Computed values

r²SCAN gives Sc3Au2Ga3 intermetallic (Cmcm) an optical reflectivity R at 450 nm of 45 %, an optical reflectivity R at 550 nm of 45 %, an optical reflectivity R at 633 nm of 51 % and an optical reflectivity R at 650 nm of 52 %.

Experimentally, PtSn (P63/mmc) has a volume of 19.81 Å³/atom (diffraction). GGA-PBE predicts that NiAs-type PtSn has a mean atomic volume of 21 Å^3/atom.

r2SCAN+rVV10 predicts that the rubidium calcium iodide Rb6CaI8 (R-3) has a F_vib(50 K) of 10 meV per atom, a F_vib(100 K) of -2 meV per atom, a F_vib(200 K) of -41 meV per atom, a F_vib(298 K) of -93 meV per atom, a F_vib(600 K) of -295 meV per atom and a F_vib(1000 K) of -625 meV per atom.

r2SCAN+rVV10 shifted to the HSE06 gap predicts that C4H7O2N (P21) has a threshold energy for direct absorption of 1 per micrometer of 6.75 eV, a calculated onset energy in excess of the band gap E_g of 0.24 eV, a threshold energy for direct absorption of 10 per micrometer of 7.40 eV, a direct absorption coefficient at 589 nm of 0.00 per μm and a photovoltaic efficiency limit of a 0.5 μm film from direct optical transitions of 0.0 %.

r²SCAN predicts that Sr3LaMg8 intermetallic (R3m) has a volume-specific absorption cross-section σ_abs/V of a small sphere in H₂O (400–700 nm) of 32 μm²/μm³ and a volume-specific absorption cross-section σ_abs/V of a small sphere in H₂O (700–1350 nm) of 3.9 μm²/μm³.

r2SCAN+rVV10 gives the calcium antimonide CaSb3 (P-1) an elastic stiffness C45 of -6.4 GPa, an elastic stiffness C46 of -1.8 GPa and an elastic stiffness C56 of 3.4 GPa.

r²SCAN gives L12 Co3Nb (Pm-3m) a D(E) averaged from about 0.4 eV below to about 0.4 eV above E_F of 0.849 states/eV per atom.

r2SCAN+rVV10 predicts that C12H8CoN2O6 (C2/c) has an out-of-plane distance between a layer's outermost nuclei of 4.57 Å, a single-layer strain on separation from the parent crystal of -0.5 %, a basal spacing of the crystal of 5.32 Å and a shortest interlayer contact distance d_min of 2.16 Å.

r²SCAN predicts that CsNi4As2 (P63/mmc) has a formation energy per atom of -0.3 eV per atom.

r²SCAN gives GeScSe3 (R-3) a formation energy per atom of -1.1 eV per atom.

r²SCAN predicts that La6Pt13Al4 intermetallic (Im-3m) has a D(E_F) of 0.36 per eV per atom.

r2SCAN+rVV10 predicts that the silver cadmium indium sulfide AgCd2InS4 (I-42m) (at T = 300 K) has a κ_L of 1.8 W/(m K), a lattice contribution to thermal conductivity in the isotopically pure limit of 1.8 W/(m K), a lattice thermal conductivity of a polycrystal with 100 nm grains of 1.3 W/(m K), a lattice thermal diffusivity of 1.2 mm²/s, an isochoric heat capacity Cv of 1.56 MJ/(m³ K) and an anharmonic phonon line width in % of frequency (heat-capacity-weighted average) of 2.2.

r²SCAN gives the niobium germanide NbGe (Cmcm) a free-carrier plasma frequency of 2.72 eV, a root-mean-square Fermi velocity of 3.45 ×10⁵ m/s, a product of resistivity and mean free path of 24.8 ×10⁻¹⁶ Ω m², a lowest plasma frequency ω_p of 1.93 eV, a maximum plasma energy ħω_p of 3.27 eV and a product of bulk resistivity and mean free path (ρ_0λ) along the optimal axis of 16.7 ×10⁻¹⁶ Ω m².

r²SCAN gives Ba5Al3F19 (I4/m) a formation energy per atom of -4.1 eV per atom.

r²SCAN gives the yttrium titanium antimonide YTiSb (P4/nmm) (remark: metallic, and in good metals electrons carry most of the heat) an electronic contribution to the thermal conductivity at 300 K (Wiedemann–Franz law) of 16 W/(m K), a Pugh's ratio B/G of 1.73, a speed of longitudinal sound waves of 5.05 km s⁻¹, a transverse elastic wave velocity v_t of 2.89 km s⁻¹, a Debye velocity of 3.21 km s⁻¹, a characteristic Debye temperature Θ of 334 K and an amorphous limit of the lattice thermal conductivity of 0.74 W/(m K).

r2SCAN+rVV10 with HSE06 band edges gives orthorhombic Ca2Sn(100)/monoclinic Lu2SiO5(11-1) a valence-band edge of Ca2Sn above that of Lu2SiO5 of 5.16 eV and a conduction-band edge of Ca2Sn above that of Lu2SiO5 of -0.981 eV.

HSE gives Ba2Ca(BO3)2 (C2/m) a calculated electronic band gap of 5.9 eV.

r²SCAN gives the sodium lanthanum cesium telluride NaLa2CsTe4 (P2/m) (remark: doubtful) a CBM effective mass of 0.58 m₀.

r²SCAN gives La2Mg4IrAg intermetallic (Amm2) a DOS at the Fermi level (SOC included) of 0.50 per eV per atom.

PET-OMAD-S (machine-learned potential) gives the mercury aluminum indium selenide HgAlInSe4 (I-4) an elastic stiffness c44 of 25.19 GPa, a maximum zone-centre vibrational frequency of the computational cell of 357.1 cm⁻¹, an excess enthalpy over a mechanical mixture of I-4 HgIn2Se4 and I-4 HgAl2Se4 of 0.654 meV per atom, a Voigt-Reuss-Hill Poisson ratio ν_VRH of 0.271, a polycrystalline P-wave velocity of 3.041 km s⁻¹ and a transverse sound velocity v_t of the polycrystalline aggregate of 1.704 km s⁻¹.

r2SCAN+rVV10 with HSE06 band edges gives a magnesium vacancy defect in magnesium aluminum selenide MgAl2Se4 (R-3m) (remark: further charges may be stable) a (1+/0) charge transition level above the VBM of 0.14 eV, a (1+/0) charge transition level below the CBM of 1.94 eV, a (1−/2−) charge transition level above the VBM of 1.24 eV and a (1−/2−) charge transition level below the CBM of 0.84 eV.

DD-RSH-CAM predicts that a cadmium-on-zinc antisite defect in ordered Cd0.8Zn0.2S (R3m) (remark: further charges may be stable) has a (2+/0) charge transition level above the VBM of 0.20 eV and a (2+/0) charge transition level below the CBM of 2.58 eV.

r2SCAN+rVV10 predicts that the manganese tin sulfide MnSnS4 (P2/m) has a lowest zone-center optical phonon frequency (negative if imaginary) of 106.2 cm⁻¹.

r²SCAN gives the YPt2/GaN(10-10) contact an interfacial energy γ of 0.76 J/m2.